Compound; Symmetry; System; Theory; Remark; Result; measured
BaAgScTe2Se; Cmcm; Se vacancy; DD-RSH-CAM; "further charges may be stable; By its imaginary polar vibration the perfect crystal would distort at 0 K, and these numbers are for the undistorted form"; "charge-state transition level (+2/+1) referenced to the VBM 0.48 eV; charge-state transition level (+2/+1) under the CBM 0.95 eV; charge-state transition level (+1/0) referenced to the VBM 0.55 eV; charge-state transition level (+1/0) under the CBM 0.88 eV"; -
CdSc2Se4; Fd-3m; -; r²SCAN+rVV10; -; "energy above the convex hull 0.0 meV/atom; cohesion energy 4.56 eV atom⁻¹; volumetric mass density 4.86 g/cm^3"; -
MnCuAl2; P4/mmm; -; r2SCAN; -; "11 component of the elastic stiffness tensor in Voigt notation 207 GPa; 12 component of the elastic stiffness tensor in Voigt notation 57.8 GPa; 13 component of the elastic stiffness tensor in Voigt notation 99.9 GPa; 33 component of the elastic stiffness tensor in Voigt notation 134 GPa; 44 component of the elastic stiffness tensor in Voigt notation 105 GPa; 66 component of the elastic stiffness tensor in Voigt notation 84.6 GPa"; -
Ca₂Au₃ZnAl₄; P4̄m2, No. 115; -; r2SCAN; -; "Bader volume averaged over Ca sites 14.3 Å^3; Bader volume averaged over Au sites 35.8 Å^3; Bader volume averaged over Zn sites 21.2 Å^3; Bader volume averaged over Al sites 10.4 Å^3"; -
MnPd₅Bi; P4/mmm, No. 123; -; r2SCAN; -; volume per atom 17 Å³ per atom; -
KLi6BiO6; R-3m; electrons; r²SCAN + SOC; -; "absolute Seebeck coefficient S(T = 900 K) at doping level N = 1e+18 cm⁻³ -564 μV/K; absolute Seebeck coefficient S(T = 900 K) at doping level N = 1e+19 cm⁻³ -367 μV/K; absolute Seebeck coefficient S(T = 900 K) at doping level N = 1e+20 cm⁻³ -181 μV/K; absolute Seebeck coefficient S(T = 900 K) at doping level N = 1e+21 cm⁻³ -53 μV/K"; -
Ta3Nb4Au; Pmmm; -; r2SCAN; -; "width of the hyperbolic region 0.00 eV; average interband ε₂ between 800 and 2500 nm 63"; -
NaMnGe2O6; C2/c; -; r²SCAN+U; -; magnetic moment at the Mn site 3.36 μB; ordered moment 1.92 μB (for Mn, 3 K, neutron powder diffraction)